DFT results

| crystal | symmetry | case | theory | remark | result | lab value |
|---|---|---|---|---|---|---|
| BaVF7 | P21/m | - | r2SCAN | - | B/G 1.98; longitudinal sound velocity v_L 4.10 km s⁻¹; S-wave velocity V_S 2.26 km s⁻¹; v_m 2.51 km s⁻¹; T_D 314 K; lower limit of lattice thermal conductivity 0.84 W m⁻¹ K⁻¹ | - |
| MnFeGe | Pnma, No. 62 | - | r2SCAN | - | plasma frequency ω_p 3.72 eV; root-mean-square Fermi velocity 3.76 ×10⁵ m/s; figure of merit ρ_0λ 15.2 ×10⁻¹⁶ Ω m²; smallest intraband plasma frequency 3.47 eV; highest plasma frequency ω_p in any direction 4.01 eV; resistivity scaling figure of merit ρλ for the best axis 14.7 ×10⁻¹⁶ Ω m² | - |
| Li2Sr3Mg2Bi4 | P-3m1, No. 164 | - | r²SCAN+rVV10 | - | effective mass of holes in the a–b plane 0.47 mₑ; m_h* along c 0.34 mₑ | - |
| Sc4RhIr2 | R-3m, No. 166 | - | PBEsol + spin-orbit coupling | - | electron-phonon interaction constant λ_el-ph 0.24; percentage of the electron-phonon coupling constant λ from the three lowest branches 28 %; superconducting T_c 0.00 K; anisotropic superconducting transition temperature 0.00 K; Sommerfeld constant γ including the electron-phonon factor (1 + λ) 11 mJ/(K² mol of formula units); total DOS at the Fermi level (both spins) 0.55 per eV per atom | - |
| In2GaSb3 | I-4m2 | - | PET-OMat-S (machine-learned potential) | - | Voigt–Reuss–Hill shear modulus 19.42 GPa; Young's modulus E in the Hill approximation 49.61 GPa; elastic tensor component C11 66.57 GPa; elastic tensor component C12 15.52 GPa; elastic tensor component C13 29.02 GPa; elastic tensor component C33 54.08 GPa | - |
| ZnMnTi(PO4)3 | Cc, No. 9 | - | r²SCAN+U | - | CBM effective mass 2.30 mₑ | - |
| LiAgSc2Se3Te | P1, No. 1 | - | r2SCAN | - | E_form -1.30 eV/atom | - |
| Cs4BiSb3 | P21, No. 4 | - | r2SCAN | - | elastic shear modulus 5 GPa; modulus of elasticity 13 GPa | - |
| ScAlCO | P63mc, No. 186 | -1.6% uniaxial strain along [1-100] | r2SCAN | - | cell volume per atom 11.5 Å3/atom | unstrained ScAlCO (R-3m): volume = 11.55 Å³/atom (293 K, diffraction) |
| CaNi2Al3 | P6/mmm, No. 191 | - | r2SCAN | - | reflectance dip wavelength 520 nm; reflectivity at the dip 43 % | - |
| HfRh8 | I4/mmm, No. 139 | - | r2SCAN | - | bare Drude plasma energy 4.65 eV; lowest principal unscreened plasma frequency 4.35 eV; position of the lowest plasmon resonance 9.96 eV; plasmonic quality factor −ε_1/ε_2 at 633 nm 0.83; percentage of solar radiation absorbed by an opaque slab 24 %; luminous transmittance of a 10 nm thick film 16 % | - |
| 4H-SiC | P63mc, No. 186 | substitutional In impurity at the C site (In_C), site 2b at 1/3 2/3 0.44 | HSE06 | further charges may be stable | transition level ε(0/−1) measured from the VBM 2.07 eV; transition level ε(0/−1) measured down from the CBM 1.07 eV | - |
| monoclinic ZrO2 | P21/c, No. 14 | Ca-vacancy pair (Ca_Zr–V_O) | HSE06 | the host may rearrange around Ca_Zr–v_O(+2); a lower state of Ca_Zr–v_O(+2) may be missing | total magnetic moment in charge state +2 0 μ_B | - |
| Mn3Zn22 | C2/m | - | r2SCAN | - | magnetisation μ_0M 0.12 T; electron spin polarisation at ε_F -5 % | - |
| V4Rh4Ir5 | I4/m, No. 87 | - | r2SCAN | - | 400–700 nm absorption cross section per volume of a sphere in water in the small-particle limit 6.8 μm²/μm³; 700–1350 nm absorption cross section per volume of a sphere in water in the small-particle limit 2.4 μm²/μm³ | - |
| Ca6Bi2NS | Fm-3m | - | r²SCAN+rVV10 | - | cell volume per atom 26.2 Å3/atom | - |
| Mn7P4 | P-6m2 | - | r2SCAN | - | d_NN(Mn–P) 2.28 angstrom | - |
| GdFe4Al8 | I4/mmm | (110) surface, ending in half a plane of Fe over 2 Al | r2SCAN | - | μ_loc (topmost Fe atoms) 2.76 μ_B; μ_loc (topmost Gd atoms) 7.18 μ_B | - |
| Ni2AuInSb | P3m1 | (11-20) surface, 6.3 Å film | MACE-MPA-0 (machine-learned potential) | - | surface energy γ 0.79 J/m^2 | - |
| V2Pt2Se7Te | P3m1, No. 156 | no spin | r2SCAN | - | near-Fermi-level density of states (DOS, window half-width ≈ 0.4 eV) 0.502 states/eV per atom | - |
| L10 CoPt | P4/mmm | - | PBEsol | - | mass per unit volume 16.32 g/cm^3; avg. NN distance r_NN 2.623 angstrom; a 2.656 angstrom; cell length c 3.664 angstrom; mean distance d_avg of the 12 nearest atoms from the Co site 2.634 angstrom | a = 2.691, c = 3.684 Å (diffraction); CoPt (phase not stated): density = 15.74 g/cm³ (annealed, partially ordered) |
| Cu2ZnNiO5 | P1, No. 1 | - | r²SCAN+U | - | theoretical E_g (direct) 0.51 eV | - |
| Co2Ir6Ga | P42/mnm, No. 136 | - | r2SCAN | - | cell volume per atom 13.6 Å3/atom | - |
| Y4Sn3 | I-43d, No. 220 | - | r2SCAN | - | d_NN(Y–Sn) 3.09 angstrom | - |
| YbCuAs2 | P4/nmm, No. 129 | - | r2SCAN | - | average Yb Bader charge 1.50 e; average Cu Bader charge 0.10 e; average As Bader charge -0.80 e | - |
| CaCo3Rh3As4 | P-6m2, No. 187 | - | r2SCAN | - | average Ca Bader charge 1.36 e; average Co Bader charge 0.21 e; average Rh Bader charge -0.20 e; average As Bader charge -0.34 e | - |
| Mo2OBr2Cl4 | P-1, No. 2 | - | r²SCAN+rVV10 | - | maximum on-site magnetic moment 0.61 μ_B; magnetisation μ_0M 0.00 T; energy by which FM order is favored over the best competing order -75 meV per magnetic atom | - |
| K2GeF6 | P-3m1 | Tb on K's site | DD-RSH-CAM | further charges may be stable; 4f levels left out | transition level ε(+2/0) measured from the VBM 9.21 eV; transition level ε(+2/0) measured down from the CBM 4.27 eV | - |
| Na3Pa2NpSe6 | C2/m, No. 12 | - | r²SCAN+rVV10 | - | plasma frequency ω_p 0.67 eV; root-mean-square Fermi velocity 1.10 ×10⁵ m/s; figure of merit ρ_0λ 140 ×10⁻¹⁶ Ω m²; smallest intraband plasma frequency 0.36 eV; highest plasma frequency ω_p in any direction 0.91 eV; resistivity scaling figure of merit ρλ for the best axis 79.5 ×10⁻¹⁶ Ω m² | - |
| NdHO | P4/nmm, No. 129 | neutral vacancy on the O sublattice (V_O), O-rich | r2SCAN | - | ΔE_f without atomic relaxation 6.89 eV; change in net magnetisation with 4f moments omitted 0.0 μ_B | - |
| TlBiSnCl6 | P42nm, No. 102 | - | r²SCAN+rVV10 | - | cell volume per atom 33.1 Å3/atom | - |
| GdY7O12 | I212121 | - | r²SCAN and HSE06 | - | static dielectric constant ε_0 12.7 | - |